Calculated properties

Pb3CaTe4 [Cmmm, #65] by PET-MAD-S 1.6 (machine-learned potential) -> formation energy per atom -0.86 eV atom⁻¹
In2AlP2As [P3m1] by r2SCAN+D3(BJ) (remark: doubtful: it includes the strain energy of another functional's geometry) -> formation energy per atom -0.46 eV atom⁻¹
fangite (Tl3AsS4) by DFT (LDA) -> formation energy per atom -0.25 eV atom⁻¹
rock-salt AgCl [Fm-3m] by PET-OMat (a learned potential that was trained on PBE), at its own relaxed structure and not DFT's -> formation energy per atom -0.43 eV atom⁻¹; vs observed: formation enthalpy -30.36 kcal/mol, or -0.6583 eV/atom (NaCl type, 298 K)
BaGaN [Cm, #8] by DFT-r2SCAN -> formation energy per atom -0.56 eV atom⁻¹
Mn3Al2Sn5Si4 [P4/mmm, #123] by DFT-r2SCAN -> formation energy per atom -0.07 eV atom⁻¹
Ba2AuZn2 [C2/m, #12] by DFT-r2SCAN -> formation energy per atom -0.42 eV atom⁻¹
PbSiH2F8 [C2/m, #12] by r2SCAN+rVV10 -> formation energy per atom -2.62 eV atom⁻¹
LiTaO3 [P4mm] by DFT-r2SCAN -> formation energy per atom -2.85 eV atom⁻¹; vs observed: LiTaO3 (rhombohedral, R3c): formation enthalpy -1416 kJ/mol (powder, 298 K, oxide melt solution calorimetry with thermochemical cycle)
YAgTe2 [Pmm2, #25] by rSCAN (remark: doubtful: it includes the strain energy of another functional's geometry) -> formation energy per atom -0.98 eV atom⁻¹
Pd5AuIn3 [P6_3/mcm, #193] by DFT-r2SCAN -> formation energy per atom -0.51 eV atom⁻¹
Au2CuPbTe4 [I-42m, #121] by optB88-vdW (remark: doubtful: it includes the strain energy of another functional's geometry) -> formation energy per atom -0.02 eV atom⁻¹